compound	unit cell volume (measured) [Å³]
CsCeCdSe3 (Cmcm, 24 atoms per cell, 153 K, diffraction)	789.9
C11H8ClN3O (P-1, 48 atoms per cell, 173 K, diffraction)	512.2
Sr2FeMoO6 (I4/mmm, 20 atoms per cell, 298 K)	245.6
ZnH3C2SN3O4 (P-1, Z = 4, 291 K, diffraction)	603.3
SrRh2 (MgCu2 type, Fd-3m, 24 atoms per cell, sintered under argon)	455.6
Ge3Os2 (P-4c2, Z = 4, diffraction)	300.4
RuSe2 (Pa-3, 12 atoms per cell, diffraction)	208.9
Th2Ga (I4/mcm, 12 atoms per cell, diffraction)	333
CdEr2S4 (spinel, Fd-3m, Z = 8)	1380
La2P3H3O9 (Pnma, Z = 4, 295 K, diffraction)	854.7
MnH2C6SO4 (C2/c, 56 atoms per cell, 296 K, diffraction)	704.1
DyMn6Ge6 (P6/mmm, Z = 1)	193.2
YbAl3 (Pm-3m, 4 atoms per cell)	74.25
Pu5Ru3 (I4/mcm, Z = 4, diffraction)	660.3
Cs2TlGaF6 (cubic elpasolite, Fm-3m, Z = 4)	774.1
Ag (fcc, Fm-3m, 4 atoms per cell, 293 K)	67.79